Simulation summary

At the hybrid DFT (HSE06) level, Ag1 Ni1 Pb4 (space group P4/mmm) shows a calculated band gap of 0.00 eV.

At the hybrid DFT (HSE06) level, H1 K2 S4 Sb1 Zn1 (space group P1̄) shows a calculated band gap of 3.69 eV.

According to DFT (r2SCAN), Au1 Mg5 Zn2 (space group I4/mcm) has a calculated band gap of 0.00 eV.

According to hybrid DFT (HSE06), C2 Mg1 (space group P4₂/mnm) has a calculated band gap of 3.69 eV.

According to DFT (PBEsol), ordered CoPTe₀.₆₂₅Se₀.₃₇₅ (space group P1) ((001) biaxial strain, ε = -2%) (remark: doubtful: the cell isn't fully relaxed) has a calculated band gap of 0.32 eV.

At the hybrid DFT (HSE06) level, Po1 Ra2 Se2 (space group I4/mmm) shows a calculated band gap of 1.72 eV.

According to hybrid DFT (HSE06), CsCmS₂ (space group R3̄m) has a calculated band gap of 2.92 eV.

At the DFT (r2SCAN) level, Mn3 O6 W1 (space group R3̄) shows a calculated band gap of 1.43 eV.

According to hybrid DFT (HSE06), α-Zr₂N₂S has a calculated band gap of 1.43 eV. When Zr2N2S (P63/mmc) is measured, the optical gap is 2.9 eV (film, nanostructure, 99 nm, ellipsometry).

At the hybrid DFT (HSE06) level, B4 Fe3 Gd1 O12 (space group R32) shows a calculated band gap of 3.76 eV.

According to hybrid DFT (HSE06), ordered W₀.₇₅Mo₀.₂₅S₂ (space group P6̄m2) has a calculated band gap of 1.31 eV. When W0.75Mo0.25S2 (alloy, P63/mmc) is measured, the band gap is 2.27 eV (1 layer, 300 K, scanning tunnelling spectroscopy).

According to hybrid DFT (HSE06), Cd2 In1 Na1 S4 (space group Cm) (at the lattice parameters of AgCd₂InS₄) has a calculated band gap of 2.38 eV.